Computed values

HfSi(110) on Ga2AsP(001) [zincblende (100)]; r²SCAN+rVV10; shortest distance across 2.25 Å; interface dipole -0.38 eV
AcAs in P63/mmc; HSE; calculated least direct gap 0.58 eV
ZnWO4 in C2/c; rev-vdW-DF2; hole mass (harmonic mean over directions) 1.291 m_e
α-quartz SiO2; r²SCAN; volume 12.6 Å³ per atom [experiment: volume = 12.56 Å³/atom (diffraction)]
ScRh3O6 in Cmmm; r²SCAN; electrons per atom (filled shells, Sc 3d) 1.1; band centre from the Fermi level (filled shells, Sc 3d) -4.24 eV; electrons per atom (filled shells, Rh 4d) 7.3; band centre from the Fermi level (filled shells, Rh 4d) -2.37 eV; electrons per atom (filled shells, O 2p) 4.9; band centre from the Fermi level (filled shells, O 2p) -4.44 eV
Ta4Mn3Co in Pmmm; r²SCAN; mean interband ε2 from 800 to 2500 nm 19
Ta2WNbSe8 in P-6m2; r²SCAN+D3(BJ); density 8.069 g/cm³; mean distance to the nearest neighbour 2.578 Å; lattice constant a 3.412 Å; lattice constant c 25.92 Å; mean distance from the Nb site to its 6 nearest neighbours 2.588 Å
BaPtGe2 in Cmcm; r²SCAN; reflectance (450 nm) 43 %; reflectance (550 nm) 43 %; reflectance (633 nm) 46 %; reflectance (650 nm) 47 %
Mg2PdIn in P63/mmc; r²SCAN; mean Bader basin volume (Mg) 7.5 Å³; mean Bader basin volume (Pd) 36.6 Å³; mean Bader basin volume (In) 27.7 Å³
ordered MgTe0.5Se0.5 in Cm, Te self-interstitial; r²SCAN+rVV10 with HSE06 band edges; transition level above valence band (+2/0) 0.79 eV; transition level below conduction band (+2/0) 2.22 eV
CuNb2Se4S2 in C2/m; r²SCAN+rVV10; bulk modulus 41 GPa
Cr2Ta2C3 in C2/m, +2% isotropic strain within the (010) plane; GGA-PBEsol; lowest optical phonon at the zone centre (negative if imaginary) 124.5 cm⁻¹
ScHfCu6 in Pmm2; r²SCAN; shear modulus 42.3 GPa; Young's modulus 115 GPa; Poisson ratio 0.36; density 9.05 g/cm³; hydrostatic bulk modulus 136 GPa; universal anisotropy index 0.48
BaMgZn2Al in I-4m2; r²SCAN; site moments (Ba) 0.06 μB; site moments (Mg) 0.04 μB
Zr5GaSn3 in P63/mcm; r²SCAN; reflectance (450 nm) 45 %; reflectance (550 nm) 49 %; reflectance (633 nm) 50 %; reflectance (650 nm) 50 %
Na4OI2(001)/FeSi(100) heterojunction; r²SCAN+rVV10 with HSE06 band edges; valence offset (film less substrate) -1.30 eV; conduction offset (film less substrate) 0.97 eV
Pd5Pt5Cu2 in C2/m; r²SCAN; nearest neighbours (Pd–Pt) 2.69 Å; nearest neighbours (Pt–Pt) 2.69 Å; nearest neighbours (Pd–Cu) 2.70 Å; nearest neighbours (Pt–Cu) 2.70 Å
ordered Mg0.25Zn0.75O in P3m1, temperature: 300, grain: 20; Boltzmann equation in PET-MAD, on a structure that the potential relaxed and DFT didn't; share of the lattice thermal conductivity that is tunnelling between modes at 300 K by the Boltzmann equation in a learned potential 0.55 %; share of the heat-carrying phonons' scattering that is by four-phonon collisions at 300 K by the Boltzmann equation in a learned potential 8.1 %; free path beyond which half of the heat is carried at 300 K by the Boltzmann equation in a learned potential 93.8 nm; lattice thermal conductivity along a at 300 K by the Boltzmann equation in a learned potential 40.53 W/(m K); lattice thermal conductivity along b at 300 K by the Boltzmann equation in a learned potential 40.53 W/(m K); lattice thermal conductivity along c at 300 K by the Boltzmann equation in a learned potential 27.76 W/(m K)
K2YO6Br in Fm-3m; vdW-DF-cx; lowest optical phonon at the zone centre (negative if imaginary) 103.3 cm⁻¹
rutile SnO2; r²SCAN; lowest optical phonon at the zone centre (negative if imaginary) 118.4 cm⁻¹; mean lattice thermal conductivity at 300 K 46.96 W/(m K); lattice thermal conductivity across the c axis at 300 K 39.28 W/(m K); lattice thermal conductivity along the c axis at 300 K 62.32 W/(m K); mean lattice thermal conductivity at 300 K with a single isotope of each element 49.79 W/(m K) [experiment: thermal conductivity = 0.311 W/(cm K), or 31.1 W/(m K) (ceramic, 315 K, 98 wt% SnO2, bulk density 6.5 g/cm3), thermal conductivity = 55 W/(m K) (rutile, in the basal plane), thermal conductivity = 98 W/(m K) (along c, 300 K)]
PdB2S4O16 in P-1; r²SCAN and r²SCAN+rVV10; static permittivity 4.6
W2MnRh9 in P4/mmm; r²SCAN; resistivity times mean free path along worst axis 15.7 ×10⁻¹⁶ Ω m²; spin polarisation of current 1 %
PbSe2 in I4/mcm, (301)-oriented surface; GGA-PBEsol; work function 4.86 eV
Ir3Ga2Al in P4/mmm, -0.75% isotropic strain within the (001) plane; HSE; volume 13.5 Å³ per atom